{"formula": "CsCoCl3", "sg": "P63/mmc", "xc": "r²SCAN+U+rVV10", "computed minimum direct energy gap [eV]": 3.02}
{"formula": "LiAgF2", "sg": "C2/m", "xc": "DFT (r2SCAN)", "computed minimum direct energy gap [eV]": 3.63}
{"formula": "PuTlO₄", "sg": "P2₁/c, no. 14", "xc": "hybrid DFT (HSE06)", "computed minimum direct energy gap [eV]": 3.01}
{"formula": "Ti₂Ag₃NaO₆", "sg": "C2/m, no. 12", "xc": "hybrid DFT (HSE06)", "computed minimum direct energy gap [eV]": 2.69, "bandgap calculated with spin–orbit coupling (SOC) [eV]": 2.65, "crystallographic density Dx [g/cm3]": 5.76, "E_compound − E_competing phases [meV/atom]": -13}
{"formula": "Fe₂Ag₂Sr₃O₅Se₂", "sg": "I4/mmm, no. 139", "xc": "hybrid DFT (HSE06)", "computed minimum direct energy gap [eV]": 2.19}
{"formula": "AgPdI₃O₉", "sg": "P1̄, no. 2", "xc": "LAK", "computed minimum direct energy gap [eV]": 1.87}
{"formula": "Cu2Ge3O8", "sg": "C2/m", "xc": "hybrid DFT (HSE06)", "computed minimum direct energy gap [eV]": 3.74, "crystallographic density Dx [g/cm3]": 5.87, "E_compound − E_competing phases [meV/atom]": 68}
{"formula": "Sc₂MgS₄", "sg": "Fd3̄m, no. 227", "xc": "hybrid DFT (HSE06)", "computed minimum direct energy gap [eV]": 2.62, "experiment": "band gap 3.0 eV (powder, 300 K, optical)"}
{"formula": "NaCu₂Se₂O₁₀H₂", "sg": "C2/m, no. 12", "xc": "hybrid DFT (HSE06)", "computed minimum direct energy gap [eV]": 2.17}
{"formula": "GaHgS₂Cl", "sg": "I4̄2d, no. 122", "xc": "hybrid DFT (HSE06)", "computed minimum direct energy gap [eV]": 2.53}
{"formula": "PaOTeBr", "sg": "R3m, no. 160", "xc": "hybrid DFT (HSE06)", "computed minimum direct energy gap [eV]": 0.84, "bandgap calculated with spin–orbit coupling (SOC) [eV]": 0.79, "computed direct gap Eg,dir with spin-orbit coupling included [eV]": 0.80}
{"formula": "In10SnS14", "sg": "Pm", "xc": "hybrid DFT (HSE06)", "computed minimum direct energy gap [eV]": 1.85}
{"formula": "U₂AcCs₃Se₆", "sg": "C2/m, no. 12", "xc": "hybrid DFT (HSE06)", "computed minimum direct energy gap [eV]": 1.09}
{"formula": "Li4PoO4", "sg": "Cmcm", "xc": "hybrid DFT (HSE06)", "computed minimum direct energy gap [eV]": 3.13, "bandgap calculated with spin–orbit coupling (SOC) [eV]": 2.79, "computed direct gap Eg,dir with spin-orbit coupling included [eV]": 2.84}
{"formula": "Rb₂Zn₃Se₄O₁₂", "sg": "P2₁/c, no. 14", "xc": "HSE06+D3", "computed minimum direct energy gap [eV]": 5.72}
{"formula": "Rb₂HCl", "sg": "R3̄m, no. 166", "xc": "r²SCAN+rVV10", "computed minimum direct energy gap [eV]": 4.20}